Q: What does r2SCAN+rVV10 give for ordered K3OI0.5Br0.5 in P4/mmm?
A: The E_form is -1.5 eV/atom.

Task: estimate the OFR2 result for B2 RhAl in Pm-3m.
Answer: E_form -1.1 eV/atom
Experiment gives it a formation enthalpy of -212.7 kJ/mol (powder, direct synthesis calorimetry).

Task: estimate the r2SCAN result for Pt2Sc3La in Pmc21.
Answer: E_form -1.0 eV/atom

Q: What does r2SCAN give for CaPuO2I in P21/m?
A: The E_form is -2.9 eV/atom.

Task: estimate the MACE-MPA-0 (machine-learned potential) result for Ta2MoRe in Fm-3m.
Answer: E_form -0.3 eV/atom

Task: estimate the optB88-vdW result for SrGe2Se3 in P-3m1.
Answer: E_form -0.9 eV/atom

Q: What does r2SCAN+rVV10 give for ZnTl2CsCl5 in I4/mcm?
A: The E_form is -1.6 eV/atom.

Q: What does HSE06 give for Ni3PtNb2 in Pmm2 (remark: doubtful: it includes the strain energy of another functional's geometry)?
A: The E_form is -0.4 eV/atom.

Q: What does HSE06 give for Bi2TeO6 in Aea2?
A: The E_form is -1.1 eV/atom.

Q: What does BEEF-vdW give for NaCl-type YbSe?
A: The E_form is -1.9 eV/atom.
Measurements on YbSe (Fm-3m) find a formation enthalpy of -443.9 kJ/mol (298 K, mean of second and third law, EuSe thermal functions used, Knudsen weight loss).

Task: estimate the HSE06 result for InPt2TiCa in I-4m2.
Answer: E_form -0.8 eV/atom

Task: estimate the r2SCAN result for Ti8N5 in R-3m.
Answer: E_form -1.6 eV/atom

Q: What does r2SCAN+rVV10 give for C2H8CdCl2N4S2 in Pmn21?
A: The E_form is -0.5 eV/atom.

Q: What does SevenNet-l3i5 (machine-learned potential) give for CaRhC in P42/mmc (remark: doubtful: it relaxed to a cell whose proportions differ from the given one's by over 8%)?
A: The E_form is -0.1 eV/atom.

Q: What does r2SCAN give for Ac3Re2O10 in C2/m?
A: The E_form is -2.9 eV/atom.

Task: estimate the r2SCAN result for K2Cu3ZnF12 in R-3m.
Answer: E_form -2.2 eV/atom

Q: What does PET-MAD-S 1.6 (machine-learned potential) give for Ga2ZnAg in Cmcm?
A: The E_form is 0.1 eV/atom.

Task: estimate the r2SCAN result for BaSc2O4 in C2/c.
Answer: E_form -3.6 eV/atom

Task: estimate the r2SCAN result for Hf4Y4N7 in P-3m1.
Answer: E_form -1.8 eV/atom

Q: What does r2SCAN give for Rh2La2Si in C2/c?
A: The E_form is -0.9 eV/atom.

Q: What does r2SCAN give for CuPdNiSb in F-43m?
A: The E_form is -0.1 eV/atom.

Task: estimate the r2SCAN result for Os4CeP12 in Im-3.
Answer: E_form -0.7 eV/atom

Task: estimate the r2SCAN result for Cu5Au4Zn in C2/m.
Answer: E_form -0.1 eV/atom

Q: What does HSE06 give for ZnSnPb2Se4 in Pm?
A: The E_form is -0.5 eV/atom.